Simulation summary

* NaGdSe2 in R-3m: r2SCAN minimum anti-site pair energy 0.87 eV
* HfPd2Zn in Pmmn: r2SCAN total DOS at the Fermi energy calculated with SOC 0.46 per eV per atom
* Mg4Zn3CdTe8 in C2: r2SCAN mean atomic volume 31.9 Å3/atom
* TiTaV2O6 in P1: r²SCAN+U absolute value of the nuclear quadrupole coupling constant of tantalum 713 MHz, highest Ta NQR frequency 152 MHz
* Pd3Au2In2 in R-3m: r2SCAN modulus of elasticity in shear 21.3 GPa, modulus of elasticity in tension 60.3 GPa, Poisson's ratio 0.41, mass density 12.8 g/cm³, incompressibility K 112 GPa, AU 18
* Ti3PtN in Pm-3m: the RPA on formation and cohesion (on r²SCAN's orbitals) RPA cohesive energy 6.05 eV atom⁻¹
* Ti2Al3Co3 in R-3m: r2SCAN formation enthalpy -0.27 eV atom⁻¹
* F-43m GaP(110) on I-42d CuGaSe2(110): r²SCAN+rVV10 with HSE06 band edges (remark: this method missed its lab check) conduction band step from CuGaSe2 to GaP 0.65 eV
* rock-salt MgSe, applied [110]–[001] shear of +5.4%: PET-OMAD-S (machine-learned potential) lowest optical phonon frequency at Γ (imaginary shown as negative) 187.5 cm⁻¹, average lattice thermal conductivity at room temperature 9.246 W/(m·K), average κL at room temperature (isotopically pure) 9.481 W/(m·K)
* PtF4 in Cmce: r²SCAN+rVV10 distance to the convex hull 73 meV atom⁻¹, E_coh per atom 3.32 eV atom⁻¹, mass density 7.71 g/cm³, energy of formation including the spin-orbit interaction -1.418 eV atom⁻¹; vs observed: PtF4 (Fdd2): density 7.08 g/cm³, formation enthalpy -681.2 kJ/mol, or -1.412 eV per atom (at 298 K, by solution calorimetry)
* MgMn2Rh3 in P4/mmm: PBEsol mean atomic volume 13.7 Å3/atom
* PdAu4Al in Amm2: r2SCAN C11 184 GPa, C12 145 GPa, C13 136 GPa, C22 168 GPa, C23 156 GPa, C33 176 GPa
* LiBaBO3 in P2_1/c: r2SCAN me* (4° from c*) 0.63 m_0, electron mass 4° off the a-axis 1.0 m_0, electron effective mass along b 1.3 m_0
* cubic GaAs (100) deposited on tetragonal AlInP2 (001) [zincblende (100)], coincidence cell 4: r²SCAN+rVV10 minimum distance across the interface 2.39 Å
* Ba3CaGe2 in Ibam, electrons: HSE06+SOC thermopower at room temperature for a doping level of 1e+18 cm⁻³ -334 uV/K, thermopower at room temperature for a doping level of 1e+19 cm⁻³ -156 uV/K, thermopower at room temperature for a doping level of 1e+20 cm⁻³ -46 uV/K
* melt-quenched amorphous Si40N40O20, C substitutional on O, average over sites: HSE06 (remark: this method failed its lab check in oxides; a learned potential made the glass) (2+/+) thermodynamic transition level above the valence band edge 0.42 eV, (2+/+) thermodynamic transition level below the conduction band edge 4.26 eV, (+/0) thermodynamic transition level above the valence band edge 1.32 eV, (+/0) thermodynamic transition level below the conduction band edge 3.37 eV, (0/-) thermodynamic transition level above the valence band edge 2.18 eV, (0/-) thermodynamic transition level below the conduction band edge 2.50 eV
* Zr2RhGe2 in P4/mbm: r2SCAN Ge-site Vzz 7.72 ×10²¹ V/m², ηQ(Ge) 0.47, absolute value of the nuclear quadrupole coupling constant of germanium 36.6 MHz, highest Ge NQR frequency 5.99 MHz
* Ge4Se3S in P6_3mc: r²SCAN+rVV10 magnetization M 0.00 Bohr magnetons per atom
* BaB2HfO6 in R-3: HSE06 θD^el 395.6 K
* Li2UF6 in P-31m: r²SCAN+U Li-site Vzz -0.02 ×10²¹ V/m², ηQ(Li) 0.00, absolute value of the nuclear quadrupole coupling constant of lithium 0.019 MHz, highest Li NQR frequency 0.009 MHz, F-site Vzz 3.18 ×10²¹ V/m², ηQ(F) 0.20
* Zn2SnSe4 in I-4: r²SCAN and r²SCAN+rVV10 (remark: signs depend on the cell's orientation) electro-optical coefficient r41 4.31 pm/V, electro-optical coefficient r63 4.23 pm/V, electro-optical coefficient r51 1.24 pm/V, electro-optical coefficient r13 0.81 pm/V
* VZnAlGa in Pmm2, 4 + 4 superlattice: PBEsol computed bandgap energy 0.00 eV
* Zr3Mn3Ge2Si in P-62m: r2SCAN magnetization M 0.91 Bohr magnetons per atom
* P6/mmm NbAu2(10-10) on P63/mmc Pt2B(0001): r²SCAN+rVV10 W_sep 4.41 J m-2, minimum interfacial distance 2.57 Å, work function difference (NbAu2 minus Pt2B) -1.21 eV
* Ba3Nb2O2(PO4)4 in P-1, F on O's site, site 2i at 0.23 0.57 0.6: r²SCAN with HSE06 band edges FWHM at room temperature of the luminescence from hole capture by a centre of charge 0 0.79 eV
* BaPd(SeO3)2 in C2/c: r2SCAN Se–O nearest-neighbor distance 1.67 Å, Pd–O nearest-neighbor distance 2.01 Å, Ba–O nearest-neighbor distance 2.72 Å
* Zr4Nb2Al3C3 in C2/c: r2SCAN formation enthalpy -0.72 eV atom⁻¹
* In2(CN2)3 in R-3c: r2SCAN modulus of elasticity in shear 30.5 GPa, modulus of elasticity in tension 81.5 GPa, Poisson's ratio 0.33, mass density 3.75 g/cm³, incompressibility K 68.3 GPa, AU 2.7
* BaMnF4 in Cmc2_1: r²SCAN+U C11 143 GPa, C12 39.5 GPa, C13 59.2 GPa, C22 67.1 GPa, C23 39.7 GPa, C33 68.6 GPa
* bcc Ta (100)/orthorhombic Ba5Sb4 (100): r²SCAN+rVV10 with HSE06 band edges (remark: this method failed a lab check: a barrier's change between two metals on one substrate) n-type Schottky barrier 0.22 eV, p-type Schottky barrier 0.49 eV
* CaMg14CrO16 in Pmmm: r²SCAN+U shifted to the HSE06 gap index of refraction along a at a wavelength of 589 nm 1.82, refractive index at 589 nm for light polarized along b 1.74, index of refraction along c at a wavelength of 589 nm 1.74
* Mn2VF8 in I-42m: r²SCAN+U shifted to the HSE06 gap static refractive index n(0) 2.00, high-frequency relative permittivity 4.00, refractive index at a wavelength of 589 nm 2.87, double refraction at long wavelengths 0.043, Δn at 589 nm 0.511, direct absorption edge (α = 1 μm⁻¹) 2.05 eV